First-principles data

At the r2SCAN+rVV10 level, tetragonal Rb2PtI4 [I4/mmm, no. 139] shows a nearest-neighbour Pt–I distance of 2.63 Å and a nearest-neighbour Rb–I distance of 3.71 Å.

According to DFT-r2SCAN, Ag6In5Ga [Immm] has an Ag 4d partial density of states at the Fermi level per eV per Ag atom of 0.051, an In 5s partial density of states at the Fermi level per eV per In atom of 0.12, an In 5p partial density of states at the Fermi level per eV per In atom of 0.31, a Ga 4s partial density of states at the Fermi level per eV per Ga atom of 0.11 and a Ga 4p partial density of states at the Fermi level per eV per Ga atom of 0.32.

At the HSE06+SOC level, rhombohedral CdGaSbTe [R3m, no. 160] shows an intrinsic a-axis thermopower at 300 K of -421 uV/K, an intrinsic a-axis thermopower at 600 K of -272 uV/K, an intrinsic a-axis thermopower at 900 K of -206 uV/K, an undoped c-axis Seebeck coefficient at 300 K of -623 uV/K, an undoped c-axis Seebeck coefficient at 600 K of -273 uV/K and an undoped c-axis Seebeck coefficient at 900 K of -139 uV/K.

According to DFT-HSE06, tetragonal SrCuSF [P4/nmm, no. 129] has a cell volume per atom of 17.0 Å^3/atom. Measurements on SrCuSF (P4/nmm) find a volume of 16.94 Å³/atom (diffraction).

According to r2SCAN+rVV10, monoclinic Ba2Zn2P3 [C2/m, no. 12] has an energy above the convex hull of 29 meV per atom, an E_coh per atom of 3.58 eV atom⁻¹ and a mass per unit volume of 4.89 g/cm³.

According to r2SCAN+rVV10 shifted to the HSE06 gap, monoclinic KSnCl2F [P2_1/m, no. 11] has a zero-frequency electronic refractive index of 1.92, an optical permittivity ε_opt of 3.70, an index of refraction n for 589 nm light of 1.99, a long-wavelength birefringence of 0.218, a birefringence Δn at 589 nm of 0.256 and an Abbe number of 18.

According to DFT-r2SCAN, Ca2NbO3N [Cmc21] has a k²_max (thickness-shear mode) of 12.8 %, a maximum clamped-film piezoelectric constant e_31,f of 1.49 C m⁻² and a largest energy harvesting figure of merit e_31,f²/ε of 11.9 GPa.

At the DD-RSH-CAM level, In_Cd in rhombohedral MgCdO2 [R3m, no. 160] shows a (+/0) donor level above the valence band of 3.40 eV and a (+/0) donor level below the conduction band of 0.06 eV.

At the B3LYP level, Al2PSb [P-4m2] (-1% biaxial strain in the (110) plane) shows a computed VBM–CBM gap of 1.86 eV.

According to N12, trigonal CrHfAs2 [P-3m1, no. 164] (biaxially strained by +2% in the (0001) plane) has a cell volume per atom of 17.1 Å^3/atom.

At the r2SCAN+rVV10 level, CdI2-type platinum dioxide shows an energy above the convex hull of 69 meV per atom, an E_coh per atom of 4.54 eV atom⁻¹, a mass per unit volume of 11.1 g/cm³ and a formation enthalpy with spin-orbit coupling of -0.628 eV atom⁻¹. When PtO2 (P-3m1) is measured, the density is 10.2 g/cm³. When PtO2 (phase not stated) is measured, the formation enthalpy is -133.98 kJ/mol, or -0.46287 eV/atom (298 K).

According to DFT-PBE, chalcopyrite LiInTe2 [I-42d] has an E_f of -0.63 eV atom⁻¹.

At the DFT-r2SCAN level, the (010) facet of orthorhombic K5Sr2O2 [Cmcm, no. 63] (another termination) shows a surface formation energy of 0.13 J/m².

According to DFT-r2SCAN, orthorhombic Sc2AuZn3 [Pmm2, no. 25] has an imaginary part of the interband dielectric function at 0.5 eV of 66, an imaginary part of the interband dielectric function at 0.75 eV of 57, an imaginary part of the interband dielectric function at 1 eV of 32, an imaginary part of the interband dielectric function at 1.25 eV of 21, an imaginary part of the interband dielectric function at 1.5 eV of 16 and an imaginary part of the interband dielectric function at 2 eV of 13.

According to HSE06+SOC, electrons in the conduction band of Ruddlesden-Popper barium orthoplumbate [I4/mmm, no. 139] has a peak relaxation-time-normalized power factor at 900 K with S at least 100 μV K⁻¹ in absolute value of 14 ×10¹⁰ W/(m K² s).

According to r2SCAN+U+rVV10 and PBEsol+U, monoclinic V3WSe8 [Cm, no. 8] has a largest longitudinal component of the piezoelectric stress tensor in any direction of 0.84 C m⁻², a maximum longitudinal piezoelectric strain coefficient of 6.5 pC/N, a largest shear component of the piezoelectric strain tensor of 12.2 pC/N, a magnitude of the hydrostatic piezoelectric coefficient d_h of 5.6 pC/N, a largest longitudinal piezoelectric voltage constant of 36.7 mV m/N and a max. coupling kt² of 1.6 %.

According to r2SCAN+rVV10, rhombohedral Mg2CrCo3S8 [R-3m, no. 166] (remark: not the ground state) has a max. atomic spin moment m_s of 2.802 μB.

According to DFT-r2SCAN, cubic Tm4RhIn [F-43m, no. 216] has a highest lattice vibrational frequency of 156 cm^-1, an average phonon frequency of 97 cm^-1, a Debye temperature from the mean phonon frequency of 185 K, a widest phononic band gap of 7 cm^-1, a vibrational zero-point energy of 18.0 meV per atom and a c_v at 298 K of 0.164 kJ/(kg K).

According to DFT-r2SCAN, orthorhombic Hf2Co2Sn [Cmmm, no. 65] has a N(E_F) of 0.58 per eV per atom.

According to r2SCAN+rVV10, the (0001) facet of hexagonal Ho3Er3Ta4B20 [P6/mmm, no. 191] has a work function φ of 3.51 eV.

According to DFT-PBEsol, orthorhombic Y2Pd4SnSi3 [Amm2, no. 38] has a lowest zone-center optical phonon frequency (negative if imaginary) of 72.15 cm^-1.

At the r2SCAN+rVV10 level, amorphous Zr27.1Lu13.4O29.7N29.7 (remark: a learned potential made the glass) shows a dens. of 6.73 g/cm³.

At the DFT-r2SCAN level, orthorhombic Sr2CuPuS5 [Cmc2_1, no. 36] shows an energy above the convex hull of 49 meV per atom, an E_coh per atom of 4.56 eV atom⁻¹, a mass per unit volume of 5.05 g/cm³ and a formation enthalpy with spin-orbit coupling of -1.742 eV atom⁻¹.

According to r2SCAN+U+rVV10, trigonal Rb3Mn2GeCl9 [P-3m1, no. 164] has a cell volume per atom of 26.4 Å^3/atom.